TaNbO5 in Pmm2 by DFT-PBEsol → orientationally averaged effective hole mass (harmonic average) 1.902 m_0
MnTlCl4 in No. 148 by DFT-r2SCAN → mean atomic volume 27.0 Å³/atom
SrPt2 in Fd-3m by DFT-PBE → mean density of states in a window of roughly ±0.2 eV centred on E_F 0.672 states/eV per atom
Tl5Cs2SbF10 in No. 1 by r2SCAN+rVV10 → ρ 6.78 g/cm3, cohesive energy of the solid 3.66 eV/atom
Al2PAs in No. 122 by DFT-PBEsol → zero-frequency electronic refractive index (directional average) 2.988
FeTiO3 in P-1 by r2SCAN+U → computed band gap 1.95 eV
SiGe in P-6m2, -1.2% biaxial strain in the (10-10) plane by GW (G0W0 from PBE) → computed band gap 0.66 eV [experiment: Si0.5Ge0.5 (alloy, amorphous): optical gap = 1.43 eV (film, hydrogenated a-Si,Ge:H, about 50 at.% Ge, magnetron sputtered, Tauc plot)]
CaMg2Bi2 in P-3m1, at 2 GPa by DFT-PBEsol → a-axis length 4.667 Å, c lattice constant 7.452 Å, ρ 5.986 g/cm3, average nearest-neighbor distance 2.945 Å, minimum distance from Ca to its nearest neighbors 3.213 Å, longest Ca–neighbour distance in the first coordination sphere 3.213 Å [experiment: CaMg2Bi2 (Al2CaSi2 type, P-3m1) at ambient pressure: density = 5.8 g/cm³ (direct density measurement); CaMg2Bi2 (trigonal CaAl2Si2-type, P-3m1) at ambient pressure: a = 4.724 Å (300 K, powder XRD)]
rutile GeO2 in P42/mnm, -2.4% biaxial strain in the (001) plane by DFT-PBE (remark: without LO-TO splitting) → top zone-centre optical mode 804 cm-1 [experiment: unstrained GeO2 (rutile-type, P42/mnm): highest zone-centre phonon = 873 cm⁻¹ (300 K, micro-Raman spectroscopy)]
BSe in No. 166 by r2SCAN+rVV10 → mean atomic volume 16.2 Å³/atom
TiHfN2 in No. 123, (1,1) superlattice by DFT-PBE → ρ_0λ along c 6.320 10⁻¹⁶ Ω m²
MoCl3 in Pnna by r2SCAN+U+rVV10 → highest magnetic moment on any atom 2.11 μ_B, J_s 0.00 T, E(lowest non-FM order) − E(FM) -53 meV per magnetic atom
RuMg2H6 in No. 87 by DFT-r2SCAN → formation energy ΔE_cp relative to the most competing phases -95 meV per atom
V2USrO6 in No. 31 by the learned potential PET-OMATPES, at its own relaxed structure and not DFT's → equilibrium volume predicted by a machine-learned interatomic potential 11.84 Å³/atom, ML-potential energy of formation for structures optimised with the same potential -3.052 eV/atom, ΔE_MLIP vs. competing phases (all phases MLIP-relaxed) 17 meV per atom
AlBP2 in No. 156 by DFT (LDA) → mean atomic volume 15.4 Å³/atom
rock salt ZnO in No. 225, under 12 GPa pressure by HSE06@PBE → computed band gap 3.08 eV [experiment: ZnO (phase not stated) at ambient pressure: band gap = 3.2 eV (near room temperature)]
In2NAs in No. 156 by LAK → mean density of states in a window of roughly ±0.4 eV centred on E_F 0.135 states/eV per atom
ScTh2PS4 in Pbam by DFT-r2SCAN → shear modulus G 43 GPa, modulus of elasticity in tension 111 GPa
HfMgB4 in No. 191 by DFT-r2SCAN → mean atomic volume 9.8 Å³/atom
ZnCdMg2O4 in No. 156, (11-20) slab, 8.3 Å thick film by DFT-r2SCAN → surface formation energy 1.15 J/m²
orthorhombic SrSnO3 in Pnma, gap: G0W0, wavelength: 589, thickness: 500 by r2SCAN+rVV10 with independent particles and G0W0's gap, at long wavelengths → n(0) (IPA) 1.89, Δn(ω→0) in the IPA 0.011
Nb3H in I-4m2 by PBEsol with the coupling to phonons → Sommerfeld coefficient 12.31 mJ/(mol K²)
zinc blende LiI in No. 216 by PET-OMAD-S (machine-learned potential) → bulk modulus B 15 GPa [experiment: LiI (Fm-3m): bulk modulus = 18.83 GPa (298 K, adiabatic)]
MnKBO3 in No. 198 by r2SCAN+U → highest magnetic moment on any atom 4.26 μ_B, J_s 0.00 T, E(lowest non-FM order) − E(FM) -36 meV per magnetic atom